{"formula": "Cd9InSb2", "sg": "P-3m1", "xc": "r2SCAN+rVV10", "volume [Å³ per atom]": 23.4}
{"formula": "LaB6", "sg": "Pm-3m", "xc": "r2SCAN meta-GGA", "volume [Å³ per atom]": 10.2, "lab value": "volume 10.26 Å³/atom (diffraction)"}
{"formula": "Sn3Sc2Se3Te3", "sg": "C2/m", "xc": "DFT (PBEsol)", "volume [Å³ per atom]": 27.4}
{"formula": "SnSi2CGe2", "sg": "P3m1", "xc": "DFT-LDA", "volume [Å³ per atom]": 18.7}
{"formula": "Gd2MoTiO7", "sg": "I41/a", "case": "random substitutional alloy", "xc": "r2SCAN+U", "volume [Å³ per atom]": 12.4}
{"formula": "Li4BiCuO6", "sg": "C2", "xc": "r2SCAN meta-GGA", "volume [Å³ per atom]": 9.6}
{"formula": "CoTiO3", "sg": "R-3", "xc": "r2SCAN0", "volume [Å³ per atom]": 10.2, "lab value": "volume 10.31 Å³/atom (diffraction)"}
{"formula": "Cs2PrSmS4", "sg": "P2/m", "xc": "r2SCAN+rVV10", "volume [Å³ per atom]": 30.7}
{"formula": "BaYMn2O5", "sg": "P4/nmm", "xc": "r2SCAN+U", "volume [Å³ per atom]": 13.1, "lab value": "volume 13.08 Å³/atom (diffraction)"}
{"formula": "AgHgInTe3", "sg": "P1", "case": "ordered, space group Cm, 71% unlike pairs", "xc": "DFT (PBEsol)", "volume [Å³ per atom]": 33.6}
{"formula": "GaGeS", "sg": "R-3m", "xc": "r2SCAN+rVV10", "volume [Å³ per atom]": 22.1}
{"formula": "LiRu", "sg": "P-6m2", "xc": "vdW-DF", "volume [Å³ per atom]": 14.1}